Computed values

BaTeS3 (#62), (001)-oriented surface, terminated by S over Ba by r2SCAN+rVV10 -> out-of-plane displacement of outer sulfur atoms (positive away from the slab centre) 0.04 angstrom
Sr5(PO4)3Cl (#176) by r2SCAN -> 3p-projected electron count per P site in the occupied bands 1.0, VBM-referenced center of mass of the occupied P 3p partial DOS -4.55 eV, 2p-projected electron count per O site in the occupied bands 5.1, VBM-referenced center of mass of the occupied O 2p partial DOS -2.24 eV, 3p-projected electron count per Cl site in the occupied bands 5.7, VBM-referenced center of mass of the occupied Cl 3p partial DOS -1.89 eV
ZnInAlTe3Se (#1) by r2SCAN with spin–orbit coupling -> undoped electrical conductivity over relaxation time along the best-conducting direction at 900 K 0.0010 ×10¹⁸ per Ω m s, undoped σ/τ along the second-best conducting axis at 900 K 0.00070 ×10¹⁸ per Ω m s, undoped electrical conductivity normalised by relaxation time τ (third principal axis, 900 K) 0.00037 ×10¹⁸ per Ω m s
c-In2O3, indium–oxygen divacancy (V_In–V_O) by HSE06 (remark: the host may rearrange around v_In–v_O(+2)) -> (2+/-) defect level above the top of the valence band 1.49 eV, (2+/-) defect level below the bottom of the conduction band 1.11 eV
CoTe5 (#10), 3 GPa by HISS -> lowest optical-branch frequency at the BZ center (negative for an imaginary mode) -66.50 cm-1
TlInPo2 (#140) by r2SCAN shifted to the HSE06 gap with spin–orbit coupling -> ordinary refractive index at 589 nm 3.59, refractive index along the c axis at 589 nm 3.96
HfTaO3N (#4) by r2SCAN -> conduction-band density-of-states effective mass 1.6 m0, effective conduction band density of states (300 K) 5.3e+19 per cm³, energy separation between the two lowest conduction bands 0.20 eV, effective hole mass 1.9 m0, hole density-of-states effective mass 3.2 m0, VB effective density of states at 300 K 1.4e+20 per cm³
anatase TiO2 by PBEsol+U -> cell volume per atom 11.6 Å³ per atom; vs observed: volume = 12.01 Å³/atom (diffraction)
film of cubic Pd16S7 (110) on WC-type MoP (10-11) by r2SCAN+rVV10 -> work of separation W_sep 3.13 J m⁻², minimum atom–atom distance between film and substrate 2.23 angstrom, contact potential difference 0.479 eV
V2O5 (Pnma) by G0W0 from r2SCAN -> calculated minimum direct band gap (G0W0+SOC) 3.84 eV, calculated Eg,dir − Eg (G0W0+SOC) 0.14 eV
PtIn6Si2O9 (#225) by r2SCAN -> energy above the convex hull 0.0 meV per atom, cohesive energy of the solid 5.07 eV/atom, volumetric mass density 7.29 g/cm³, formation energy with SOC -2.013 eV/atom
Hf2Si (#140), neutral Hf vacancy (V_Hf), Hf-rich by r2SCAN -> formation energy without structural relaxation 4.87 eV
PdAlTe2 (#160) by r2SCAN+rVV10 -> ħω_p (intraband, unscreened) 3.29 eV, minimum principal-axis bare plasma energy ħω_p,min 2.03 eV, first (lowest) plasmon energy 17.00 eV, solar absorptance at zero transmittance 60 %, T_vis of a 10 nm film 62 %, spectral width of the indefinite-permittivity range 0.05 eV
FeBe3B2 (#44) by r2SCAN -> cell volume per atom 6.8 Å³ per atom
Ca3Ag8Zn3 (#71) by r2SCAN -> DOS at the Fermi level 0.41 per eV per atom
Ba4B2ON4 (#64), H at an interstitial site (H_i), at the defect's most favorable μ limit by r2SCAN with HSE06 band edges -> formation energy (charge +1, Fermi level at VBM) -1.10 eV, formation energy (charge -1, Fermi level at VBM) 3.62 eV
PdAu2In (I-4m2), Zn substituting for In, 1 in 8 by HSE06 -> density of electronic states g(E) within roughly 0.4 eV on either side of the Fermi level 0.267 states/eV per atom
Pd2CrO6 (#2) by r2SCAN+rVV10 -> rms displacement u_rms of Pd along [100] at T = 298 K 0.054 angstrom, root mean square displacement (RMSD) of Pd along the crystallographic b axis at 298 K 0.081 angstrom, 298 K rms displacement ⟨u_c²⟩^(1/2) of palladium atoms 0.073 angstrom, rms displacement u_rms of Cr along [100] at T = 298 K 0.064 angstrom, root mean square displacement (RMSD) of Cr along the crystallographic b axis at 298 K 0.115 angstrom, 298 K rms displacement ⟨u_c²⟩^(1/2) of chromium atoms 0.106 angstrom
C11H10Cl2CuIN2S2 (#2) by r2SCAN+rVV10 -> elastic stiffness constant C11 16.3 GPa, elastic stiffness constant C12 8.0 GPa, elastic stiffness constant C13 10.6 GPa, elastic stiffness constant C22 25.3 GPa, elastic stiffness constant C23 5.1 GPa, elastic stiffness constant C33 24.0 GPa
Ba3Mg2Ag4Zn2 (#164) by r2SCAN -> elastic stiffness constant C11 45.0 GPa, elastic stiffness constant C12 35.7 GPa, elastic stiffness constant C13 24.7 GPa, elastic stiffness constant C33 39.6 GPa, elastic stiffness constant C44 9.2 GPa, elastic stiffness constant C14 0.6 GPa
TiV2W2 (P21/m) by r2SCAN -> DOS at the Fermi level 1.05 per eV per atom
Th2CF2 (#164) by r2SCAN -> modulus of rigidity (G) 59 GPa, Young's modulus 153 GPa
CsTaB2O6 (#31) by r2SCAN -> upper limit of the phonon spectrum 1533 cm-1, highest zone-centre LO frequency 1533 cm-1
Mn3CrSe8 (#166) by r2SCAN+rVV10 -> magnetic moment per atom 0.94 μB/atom
Ga2GeO4 (#40), (010)-oriented surface, terminated by half a plane of O over Ge, from the bulk band edges by HSE06 -> E_vac − E_CBM 3.62 eV
CaAu2AgZn2 (P-3m1) by PBEsol -> lowest optical-branch frequency at the BZ center (negative for an imaginary mode) 59.54 cm-1
W2MoSe6 (#187), Se antisite on the Mo site (Se_Mo), at the defect's most favorable μ limit by r2SCAN+rVV10 with HSE06 band edges -> formation energy (charge +1, Fermi level at VBM) 2.91 eV, formation energy (charge 0, Fermi level at VBM) 3.06 eV, formation energy (charge -1, Fermi level at VBM) 3.76 eV, formation energy (charge -2, Fermi level at VBM) 5.03 eV
Fr3GaF6 (#225) by r2SCAN -> energy above the convex hull 0.0 meV per atom, volumetric mass density 6.48 g/cm³, formation energy with SOC -2.982 eV/atom
TiMo3C2N2 (#156), B-on-C substitution (B_C) (next to 3 Mo and 3 Ti), substitution level 1/8 by PBEsol -> substitutional energy 0.80 eV
SbScO3 (#160) by HSE06 -> calculated bandgap energy 4.67 eV
LiS (#2) by r2SCAN -> lowest optical-branch frequency at the BZ center (negative for an imaginary mode) 155.5 cm-1, average ε∞ 4.637, isotropically averaged refractive index n(λ → ∞) 2.153
ordered Rb0.2K0.8I (#139) by r2SCAN+rVV10 shifted to the HSE06 gap -> static refractive index n(0) 1.72, electronic contribution to the dielectric constant 2.95, n at 589 nm 1.76, Δn(λ → ∞) 0.000, birefringence (λ = 589 nm) 0.000, Abbe no. 27